compound, space group, case, functional, remark, result, experimental value
lanthanum scandium indium oxide La2ScInO6, "P21/c, #14", p-type transport, HSE06 + SOC, -, Seebeck coefficient at 300 K (doping 1e+18 per cm³) 521 μV/K; Seebeck coefficient at 300 K (doping 1e+19 per cm³) 326 μV/K; Seebeck coefficient at 300 K (doping 1e+20 per cm³) 156 μV/K, -
Na2BO2(OH), "Pnma, #62", -, r²SCAN, without LO-TO splitting, highest zone-center phonon frequency 2691 cm-1, -
Ag2MgSiS4, "I-42m, #121", -, r²SCAN, -, vibrational free energy (50 K) 40 meV/atom; vibrational free energy (100 K) 36 meV/atom; vibrational free energy (200 K) 17 meV/atom; vibrational free energy (298 K) -12 meV/atom; vibrational free energy (600 K) -141 meV/atom; vibrational free energy (1000 K) -369 meV/atom, -
manganese vanadium germanide Mn2VGe, "P4/mmm, #123", -, r²SCAN, -, magnetisation 0.99 T; spin polarisation at Fermi level 6 %, -
nickel manganese sulfide NiMn5S8, "F-43m, #216", -, r²SCAN, -, reflectance (450 nm) 37 %; reflectance (550 nm) 34 %; reflectance (633 nm) 30 %; reflectance (650 nm) 29 %, -
a-La0.41Al0.28Hf0.17Si0.14O1.655, -, -, r2SCAN+rVV10, a learned potential made the glass; this method failed its lab check; its conductivities tend to be low, Allen-Feldman thermal conductivity (100 K) 0.371 W/(m K); Allen-Feldman thermal conductivity (150 K) 0.508 W/(m K); Allen-Feldman thermal conductivity (200 K) 0.605 W/(m K); Allen-Feldman thermal conductivity (250 K) 0.674 W/(m K); Allen-Feldman thermal conductivity (400 K) 0.782 W/(m K); Allen-Feldman thermal conductivity (500 K) 0.816 W/(m K), -
orthorhombic CrB(111)/hexagonal V2AlC(0001) interface, -, -, r2SCAN+rVV10, -, work of separation 5.94 J/m²; shortest distance across 2.07 Å; contact potential 0.232 eV, -
lithium rhenium oxide LiReO3, "R3c, #161", -, r²SCAN, -, density 8.00 g/cm³, -
PuNbO4, C2/c, -, r²SCAN, -, net magnetic moment 0.0 μB/atom, -
Mg-Cd-Zn compound MgCd2Zn6, "C2/m, #12", -, PBEsol, -, calculated band gap 0.0 eV, -
Pd5InSn, P4/mmm, -, r²SCAN, -, field gradient Vzz (In) -2.49 ×10²¹ V/m²; field gradient's asymmetry (In) 0.00; quadrupole coupling size (In) 46.5 MHz; highest NQR line (In) 7.76 MHz; field gradient Vzz (Sn) -6.84 ×10²¹ V/m²; field gradient's asymmetry (Sn) 0.00, -
francium iron fluoride FrFeF3, "C2/m, #12", -, r2SCAN+U, -, energy above hull 0.0 meV/atom; density 6.26 g/cm³; formation energy with spin-orbit coupling -2.709 eV/atom, -
CaPbIn2O6, R3, -, r²SCAN, -, formation energy -1.9 eV/atom, -
rocksalt ThSe, -, -, r2SCAN+rVV10, -, shear modulus 31.0 GPa; Young's modulus 85.1 GPa; Poisson ratio 0.37; density 9.95 g/cm³; hydrostatic bulk modulus 111 GPa; universal anisotropy index 26, "density = 10.18 g/cm³ (NaCl type, X-ray density, X-ray diffraction), bulk modulus = 125 GPa (high-pressure X-ray diffraction)"
Pt-Cu-Al compound Pt3CuAl, "Cmcm, #63", -, r²SCAN, -, field gradient Vzz (Cu) -2.08 ×10²¹ V/m²; field gradient's asymmetry (Cu) 0.07; quadrupole coupling size (Cu) 11.1 MHz; highest NQR line (Cu) 5.54 MHz; field gradient Vzz (Al) -0.81 ×10²¹ V/m²; field gradient's asymmetry (Al) 0.05, -
lanthanum tantalum oxide LaTaO4, "P2/c, #13", at 300 K, r²SCAN, -, lattice thermal conductivity 6.1 W/(m K); isotopically pure lattice thermal conductivity 6.1 W/(m K); lattice thermal conductivity in 100 nm grains 4.2 W/(m K); lattice thermal diffusivity 2.6 mm²/s; isochoric heat capacity 2.34 MJ/(m³ K); heat capacity weighted anharmonic linewidth percent of frequency 1.9, -